{"formula": "CaLaMgSn", "sg": "F-43m", "xc": "r2SCAN meta-GGA", "interband imaginary permittivity ε″ at 3 eV": 9.9, "interband imaginary permittivity ε″ at 5 eV": 5.2}
{"formula": "Cu2InAlSe2S2", "sg": "P1", "xc": "r2SCAN meta-GGA", "highest infrared-active longitudinal optical mode frequency [cm⁻¹]": 443}
{"formula": "monoclinic Ag2HgSe3SiTe", "sg": "Cm, monoclinic", "case": "conduction electrons", "xc": "r2SCAN + spin-orbit coupling", "remark": "The undoped crystal's own electrons and holes change the coefficient by 10 μV/K or more up to 10¹⁸ per cm³ at 600 K and up to 10¹⁹ at 900 K, and the second set's often at heavier doping and lower temperature too. Those values hang on the gap, and on giving electrons and holes the same relaxation time. r2SCAN usually makes a gap too narrow. HSE06 gives these bands a gap of 0.81 eV", "600 K Seebeck coefficient when doped to 1e+18 carriers per cubic centimeter [μV K⁻¹]": -215, "600 K Seebeck coefficient when doped to 1e+19 carriers per cubic centimeter [μV K⁻¹]": -152, "600 K Seebeck coefficient when doped to 1e+20 carriers per cubic centimeter [μV K⁻¹]": -93}
{"formula": "trigonal Rb2PtC2 (10-10) covered by tetragonal SrS2 (001)", "xc": "r2SCAN+rVV10", "ideal work of separation (W_sep) [J m-2]": 0.16, "minimum atom–atom distance between film and substrate [angstrom]": 3.23, "interfacial dipole energy [eV]": 2.03}
{"formula": "glassy TiO2–Bi2O3–Nb2O5 (59.2 mol% TiO2, 23.2 mol% Bi2O3, 17.6 mol% Nb2O5)", "xc": "r2SCAN+rVV10", "remark": "a learned potential made the glass", "300 K min. thermal conductivity (Cahill-Pohl) [W/m-K]": 0.80, "Cahill–Pohl κ_min(T → ∞) [W/m-K]": 0.87, "longitudinal speed of sound [km/s]": 4.38, "transverse sound velocity [km/s]": 2.26}
{"formula": "Heusler Ag2ErIn", "xc": "r2SCAN meta-GGA", "elastic constant C11 [GPa]": 105, "elastic constant C12 [GPa]": 82.2, "elastic constant C44 [GPa]": 50.6}
{"formula": "tetragonal HfP3Y2", "sg": "I4/mmm, tetragonal", "xc": "DFT (PBEsol)", "cell volume per atom [Å³ per atom]": 20.2}
{"formula": "monoclinic NaNiO2", "xc": "r2SCAN+U, Reuss's bound at 300 K", "bulk modulus B [GPa]": 113, "measured": "bulk modulus = 119.6 GPa (monoclinic Jahn-Teller distorted layered, 290 K, high-pressure neutron powder diffraction)"}
{"formula": "rhombohedral Ga2La2YZn2", "sg": "R-3m, rhombohedral", "xc": "r2SCAN meta-GGA", "interband imaginary permittivity ε″ at 0.5 eV": 55, "interband imaginary permittivity ε″ at 0.75 eV": 56, "interband imaginary permittivity ε″ at 1 eV": 42, "interband imaginary permittivity ε″ at 1.25 eV": 32, "interband imaginary permittivity ε″ at 1.5 eV": 39, "interband imaginary permittivity ε″ at 2 eV": 26}
{"formula": "Be3P2", "sg": "I-42d", "case": "temperature: 300, bands: hse06, carriers: electrons, doping: 19", "xc": "AMSET without the carriers' screening of phonons (r2SCAN's bands fitted to HSE06's, with spin-orbit coupling)", "n-type carrier mobility at room temperature computed with AMSET [cm²/Vs]": 586, "AMSET electron mobility along the second-best axis at room temperature [cm²/Vs]": 757, "relative contribution of polar optical phonons to electron scattering in the pure crystal at room temperature [%]": 81, "Fröhlich scattering rate for electrons in the pristine material at room temperature [per ps]": 8.1, "μe (n = 10¹⁹ cm⁻³, 300 K, AMSET) [cm²/Vs]": 180, "electrical conductivity at an electron concentration of 10¹⁹ cm⁻³ and 300 K (AMSET) [S/cm]": 289}
{"formula": "TiCr2 on Ge(111)", "xc": "r2SCAN meta-GGA", "interfacial energy γ [J m-2]": 0.17}
{"formula": "rhombohedral Ni3Rh3Zn", "sg": "R-3, rhombohedral", "xc": "r2SCAN meta-GGA", "magnetization [T]": 0.58, "spin polarisation at the Fermi level [%]": -51}
{"formula": "tetragonal Br2Ca2MgO2", "sg": "I4/mmm, tetragonal", "xc": "r2SCAN+rVV10", "dNN(Mg–O) [angstrom]": 1.97, "dNN(Ca–O) [angstrom]": 2.47, "dNN(Mg–Br) [angstrom]": 2.83}
{"formula": "YInO3", "sg": "P63cm", "case": "Li substituting for In, 1 in 6", "xc": "RS-DDH", "calculated max. energy gap near EF [eV]": 2.523, "calculated energy separation between the highest filled and lowest empty states [eV]": 2.523, "total spin magnetic moment of the cell [μ_B]": 2, "largest local magnetic moment (spin contribution) [μ_B]": 0.798, "measured": "undoped YInO3 (P63cm): band gap = 3.8 eV (powder, diffuse reflectance edge)"}
{"formula": "hexagonal BaMn4O12Sr3", "sg": "P-6m2, hexagonal", "xc": "r2SCAN+U", "energy above the hull (EAH) [meV per atom]": 15, "D_calc [g/cm3]": 5.64}
{"formula": "monoclinic InNiS2", "sg": "Cc, monoclinic", "xc": "r2SCAN meta-GGA", "magnetic moment on the nickel atom [μ_B]": 0.88}